Simulation summary

At the r²SCAN level, Ni3O4 (C2/m) shows a V/N of 10 A^3/atom.
At the r²SCAN level, Cs2NaLaP2 (P4_2/nmc) shows a crystallographic density Dx of 3.90 g/cm³, a signed distance to the hull of all other phases (positive above) of -23 meV/atom and a cohesive energy per atom of 3.06 eV atom⁻¹.
At the r²SCAN level, MoTc (Pm-3m) shows a frequency of the lowest Γ-point optical mode of -75 cm⁻¹ and a frequency of the highest optical mode at q = 0 neglecting LO–TO splitting of -75 cm⁻¹.
At the PBE level, SnTe (R-3m) (on the lattice of GeTe) shows a computed E_gap of 0.0 eV. In the lab, unstrained SnTe (rock salt) shows a band gap of 0.18 eV (300 K, direct).
According to r²SCAN, TiSi5O12 (I222) has a magnetic moment of 0.0 μB per atom.
At the r²SCAN level, KLi2Gd2As3 (R-3m) shows a magnetic moment of 0.0 μB per atom.
At the PBEsol level, In2Sb (P-3m1) shows a V/N of 28 A^3/atom.
According to r²SCAN, La2Pt2Cd (P4/mbm) has a crystallographic density Dx of 10.49 g/cm³, a signed distance to the hull of all other phases (positive above) of 1 meV/atom, a cohesive energy per atom of 5.14 eV atom⁻¹ and a total DOS at the Fermi energy of 0.67 per eV per atom.
At the HSE06 level, MnPtF6 (R-3) shows a magnetic moment of 0.0 μB per atom.
At the PET-MAD-S 1.6 (machine-learned potential) level, SrMg2Tl (P4/mmm) (remark: doubtful: it relaxed to a cell whose proportions differ from the given one's by over 8%) shows a lowest ω_opt(Γ) (< 0 if imaginary) of 75.62 cm⁻¹.
According to PBEsol, hcp Hf (P63/mmc) has a lowest ω_opt(Γ) (< 0 if imaginary) of 77.98 cm⁻¹, an e-ph resistivity at 300 K (I ∥ ab) of 30.66 μΩ-cm, a ρph(300 K) along c of 27.98 μΩ-cm, a λe-ph of 0.412 and a conduction-electron mean free path at 300 K of 5.074 nm. In experiments on it, the resistivity is 32 μΩ cm (hexagonal, single crystal, in the basal plane, 273 K), the resistivity is 32.7 μΩ cm (hexagonal, single crystal, along c, 273 K) and the electron–phonon coupling constant is 0.34 (empirical, from tunnelling, Tc and specific heat).
At the r²SCAN level, FeNi5 (C2/m) shows a ΔEf of -0.1 eV atom⁻¹.
According to PBE, TiTaC2 (P4/mmm) has a ΔEf of -0.9 eV atom⁻¹.
According to r2SCAN+rVV10, Nb4Sn4S11ClSe4 (P3m1) (remark: doubtful) has an electronic DOS in a window of about ±0.4 eV centered on the Fermi energy of 0.322 states/eV per atom.
According to r²SCAN, α-GeTe (R3m) (at 3 GPa) has a ΔV/V0 of -7.330 %.
According to r²SCAN, TiS (P4/nmm) (on the lattice of ZrS) has a computed E_gap of 0.0 eV.
At the r2SCAN+rVV10 with independent particles and HSE06's gap, at 589 nm level, SrTiCl6 (P1) shows a birefringence at 589 nm (if below the direct band gap) of 0.079 and a refractive index at 589 nm (for photon energies below the direct gap) of 2.04.
According to r²SCAN, CsLi2(OH)3 (P2_1/m) has a V/N of 11 A^3/atom.
According to r²SCAN, AcPtH2 (P-6m2) has a crystallographic density Dx of 10.69 g/cm³, a signed distance to the hull of all other phases (positive above) of 238 meV/atom, a cohesive energy per atom of 4.05 eV atom⁻¹ and a total DOS at the Fermi energy of 0.12 per eV per atom.
According to PBEsol, cubic perovskite CsCaBr3 (Pm-3m) (remark: without LO-TO splitting) has a highest phonon wavenumber at q = 0 (without LO–TO splitting) of 207 cm⁻¹.
According to r²SCAN, Gd5Ni3 (P-1) has a site magnetic moment (max.) of 7.30 μB, a μ_0M_s of 2.41 T, a magnitude of the spin polarization at the Fermi level of 29 % and a FM stabilisation energy against the most favourable competing order of 11 meV per magnetic atom.
According to r2SCAN+rVV10, LiSrLaSe3 (Imm2) (remark: without LO-TO splitting) has a highest phonon wavenumber at q = 0 (without LO–TO splitting) of 181 cm⁻¹.
At the r2SCAN+rVV10 level, the BaInGeH (0001) surface (P3m1) (remark: may be polar) shows a surface energy γ of 0.7 J/m².
At the PBE level, Pb2SnO3 (P21/m) (-3.6% uniaxial strain along [100]) shows a computed E_gap of 0.4 eV.
At the r²SCAN level, fluorite-type LuH2 shows an electronic DOS in a window of about ±0.2 eV centered on the Fermi energy of 0.180 states/eV per atom and an average vF of 7.740 10⁵ m/s.
At the r²SCAN level, TiCrH4 (I4_1/amd) shows a magnetic moment of 0.0 μB per atom.
At the r²SCAN level, RuAgCu2 (P3m1) (remark: without LO-TO splitting) shows a highest phonon wavenumber at q = 0 (without LO–TO splitting) of 241 cm⁻¹.
According to r2SCAN+rVV10, Tl4ZnBr2Cl4 (Pmn21) has a ΔEf of -1.2 eV atom⁻¹.
According to r2SCAN+rVV10, BaPbF6 (Cmme) has a V/N of 15 A^3/atom. Measurements on BaPbF6 (R-3m) find a volume of 15.08 Å³/atom (diffraction).
According to PBEsol, 3R-CuInO2 has a G_VRH of 37.27 GPa, a Young's modulus E in the Hill approximation of 102.4 GPa, an elastic tensor component C11 of 178.7 GPa, an elastic tensor component C12 of 77.71 GPa and an elastic tensor component C13 of 109.9 GPa.
According to PBEsol, CrB-type NbB (-1% uniaxial strain along [010]) (remark: without LO-TO splitting) has a highest phonon wavenumber at q = 0 (without LO–TO splitting) of 614 cm⁻¹.
At the r²SCAN level, TlGaO2 (Ima2) shows a magnetic moment of 0.0 μB per atom.